Computed values

Compound & Symmetry & System & Theory & Volume [Å³/atom] & lab value \\
\hline
Ca4GeP & P4/mmm & - & DFT-r2SCAN & 28.4 & - \\
Ta3Mo5 & R-3m, rhombohedral & - & DFT-r2SCAN & 16.4 & - \\
Al3HS4 & C2 & - & DFT-r2SCAN & 21.0 & - \\
MnZnO2 & P-4m2 & - & HISS & 12.6 & - \\
K2BiWO4(PO4) & Ibca & - & DFT-r2SCAN & 16.7 & volume = 16.63 Å³/atom (293 K, diffraction) \\
Al2GeS4 & P31m, trigonal & - & HSE06+D3 & 20.8 & - \\
ZrTaSi4 & F222, orthorhombic & - & DFT-r2SCAN & 15.4 & - \\
SiSe2 & Ibam, orthorhombic & P = 8 GPa & r2SCAN+rVV10 & 21.7 & SiSe2 (Ibam) at ambient pressure: volume = 28.28 Å³/atom (diffraction) \\
In4AlSb4As & R3m & - & DFT-r2SCAN & 32.7 & - \\
Ca8Pd2Sb & C2/m, monoclinic & - & DFT-r2SCAN & 31.2 & - \\
Y2SnMoO8 & I-4 & - & CHGNet 0.3.0+D3(BJ) (machine-learned potential) & 12.7 & - \\
Ba5Au & Cm & - & DFT-r2SCAN & 57.6 & - \\